DFT results

Ga-doped (10^20 cm⁻³) SiGe with x_Ge = 20% and a growth temperature of 900 °C by VASP (PBEsol) → log₁₀(p/cm⁻³) 20.00, acceptor level measured from the valence-band edge 0.0306 eV, base-10 logarithm of the equilibrium solubility in cm⁻³ 20.25, dopant supersaturation -0.0910 eV
Rh (space group Fm3̄m), under an applied pressure of 15 GPa by DFT (LDA) → theoretical electronic band gap 0.00 eV; vs experiment: Rh (Fm-3m) at ambient pressure: band gap 0 eV (a metal, no gap)
CoSbS (space group P213) by HSEsol → theoretical electronic band gap 1.30 eV; vs experiment: CoSbS (Pbca): band gap 0.69 eV (undoped, from high-temperature resistivity, Arrhenius fit of resistivity)
Cu₃BS₃ (space group Cmc2₁) by DFT-PBE → average volume per atom 15.0 A^3/atom
Ag₃F₂ (space group R32) by DFT (r2SCAN) → average volume per atom 17.4 A^3/atom
LuHfTe (space group I4/mmm) by r2SCAN+rVV10 → average volume per atom 23.1 A^3/atom
AgAl3 (space group I4/mmm) by AM05 → average volume per atom 16.4 A^3/atom
KSbP₂S₆ (space group P2₁) by r2SCAN, of the electrons alone, at long wavelengths → birefringence Δn 0.363, refraction index 2.406
CdAs₂ (space group I4₁22) by r2SCAN+D4 → smallest energy separation to the next band among states near the valence band maximum 0.42 eV, hole effective mass in the lightest direction 0.32 m_e, maximum eigenvalue of the hole effective-mass tensor 0.71 m_e, energy separation to the next band at the valence band maximum 0.50 eV, larger of the average electron and hole effective masses 0.50 m_e, electron–hole directional contrast 1.8; vs experiment: hole mass 0.346 m_e (tetragonal, single crystal, transverse, cyclotron resonance)
CsSiBr₃ (space group R3m) by DFT (r2SCAN) → magnetization M 0.00 μ_B/atom
NbMoB₂ (space group Amm2), (102) facet by DFT (r2SCAN) → surface energy 3.34 J/m2
CuGaS2 (space group R-3m) by vdW-DF-cx → lowest zone-centre optic mode frequency (negative when imaginary) 56.27 1/cm